Cs2SnS4 [C2/m]; r2SCAN+rVV10; convex hull distance ΔE_hull 18 meV atom⁻¹; cohesive energy 3.46 eV atom⁻¹; mass density 3.61 g/cc; formation energy with SOC -0.983 eV atom⁻¹
triclinic C11H14N2O4 [P-1, no. 2]; r2SCAN+rVV10; convex hull distance ΔE_hull 328 meV atom⁻¹; cohesive energy 4.65 eV atom⁻¹; mass density 1.47 g/cc
monoclinic lanthanum metaborate [C2/c, no. 15]; r2SCAN meta-GGA; convex hull distance ΔE_hull 7 meV atom⁻¹; cohesive energy 6.93 eV atom⁻¹; mass density 4.20 g/cc; vs lab value: density 4.18 g/cm³ (monoclinic, single crystal)
triclinic NbPaMn2O8 [P1, no. 1]; r2SCAN+U; convex hull distance ΔE_hull 70 meV atom⁻¹; mass density 6.98 g/cc; formation energy with SOC -2.816 eV atom⁻¹
triclinic Al2FeCa2Si4BO16 [P-1, no. 2]; r2SCAN+U; convex hull distance ΔE_hull 55 meV atom⁻¹; mass density 3.37 g/cc
triclinic C15H16O5 [P-1, no. 2]; r2SCAN+rVV10; convex hull distance ΔE_hull 173 meV atom⁻¹; cohesive energy 4.97 eV atom⁻¹; mass density 1.48 g/cc
Sr4AlRuO8 [Cmmm]; r2SCAN meta-GGA; convex hull distance ΔE_hull 0.0 meV atom⁻¹; cohesive energy 5.60 eV atom⁻¹; mass density 5.45 g/cc
rhombohedral ferric hypophosphite [R-3, no. 148]; r2SCAN+rVV10; convex hull distance ΔE_hull 107 meV atom⁻¹; cohesive energy 4.12 eV atom⁻¹; mass density 2.57 g/cc
monoclinic HgCuH2F6 [P21/c, no. 14]; r2SCAN+U; convex hull distance ΔE_hull 37 meV atom⁻¹; mass density 5.21 g/cc; formation energy with SOC -1.674 eV atom⁻¹
TlPb2InF8 [P2/m]; r2SCAN meta-GGA; convex hull distance ΔE_hull 58 meV atom⁻¹; cohesive energy 3.93 eV atom⁻¹; mass density 7.31 g/cc; formation energy with SOC -2.422 eV atom⁻¹
monoclinic C14H18O7 [P21, no. 4]; r2SCAN+rVV10; convex hull distance ΔE_hull 223 meV atom⁻¹; cohesive energy 4.74 eV atom⁻¹; mass density 1.46 g/cc
monoclinic NiZnGe2O6 [P21/c, no. 14]; r2SCAN+U; convex hull distance ΔE_hull 53 meV atom⁻¹; mass density 5.35 g/cc
monoclinic thulium pentaphosphide [P21/m, no. 11]; r2SCAN meta-GGA (remark: 4f levels left out); convex hull distance ΔE_hull 0.0 meV atom⁻¹; mass density 4.51 g/cc
triclinic BiY3O7 [P-1, no. 2]; r2SCAN meta-GGA; convex hull distance ΔE_hull 0.0 meV atom⁻¹; cohesive energy 6.14 eV atom⁻¹; mass density 6.41 g/cc; formation energy with SOC -2.955 eV atom⁻¹
monoclinic Er2PmTl3Se6 [C2/m, no. 12]; r2SCAN+rVV10 (remark: 4f levels left out); convex hull distance ΔE_hull 3 meV atom⁻¹; mass density 7.58 g/cc; formation energy with SOC -1.561 eV atom⁻¹
orthorhombic bismuth trifluoride; r2SCAN meta-GGA; convex hull distance ΔE_hull 0.0 meV atom⁻¹; cohesive energy 3.84 eV atom⁻¹; mass density 7.94 g/cc; formation energy with SOC -2.456 eV atom⁻¹; vs lab value: formation enthalpy -899.6 kJ/mol (solution calorimetry); BiF3 (cubic, Fm-3m): density 8.3 g/cm³ (298 K); BiF3 (phase not stated): cohesive energy 3.47 eV per atom (heats of formation)
monoclinic EuCsP4O12 [P21/c, no. 14]; r2SCAN meta-GGA; convex hull distance ΔE_hull 0.0 meV atom⁻¹; cohesive energy 5.37 eV atom⁻¹; mass density 3.96 g/cc
orthorhombic BiAg2Na4P [Amm2, no. 38]; r2SCAN meta-GGA; convex hull distance ΔE_hull 18 meV atom⁻¹; cohesive energy 2.34 eV atom⁻¹; mass density 4.65 g/cc; formation energy with SOC -0.373 eV atom⁻¹
triclinic SnTlHF6 [P1, no. 1]; r2SCAN meta-GGA; convex hull distance ΔE_hull 27 meV atom⁻¹; cohesive energy 3.75 eV atom⁻¹; mass density 5.11 g/cc; formation energy with SOC -2.285 eV atom⁻¹
Ba3NiRu2O9 [P-3m1]; r2SCAN+U; convex hull distance ΔE_hull 11 meV atom⁻¹; mass density 6.97 g/cc
tetragonal Y4Si2O7S3 [I41/amd, no. 141]; r2SCAN meta-GGA; convex hull distance ΔE_hull 0.0 meV atom⁻¹; cohesive energy 6.58 eV atom⁻¹; mass density 4.43 g/cc; vs lab value: Y4Si2O7S3 (phase not stated): density 4.451 g/cm³ (100 K, from X-ray cell)
rhombohedral ThHgCl6 [R-3, no. 148]; r2SCAN+rVV10; convex hull distance ΔE_hull 82 meV atom⁻¹; cohesive energy 3.72 eV atom⁻¹; mass density 4.78 g/cc; formation energy with SOC -1.847 eV atom⁻¹
monoclinic InCuBa4S6 [P21/c, no. 14]; r2SCAN+rVV10; convex hull distance ΔE_hull 0.0 meV atom⁻¹; cohesive energy 4.72 eV atom⁻¹; mass density 4.65 g/cc
orthorhombic AlGaRb2S4 [Fddd, no. 70]; r2SCAN+rVV10; convex hull distance ΔE_hull 47 meV atom⁻¹; cohesive energy 3.95 eV atom⁻¹; mass density 2.96 g/cc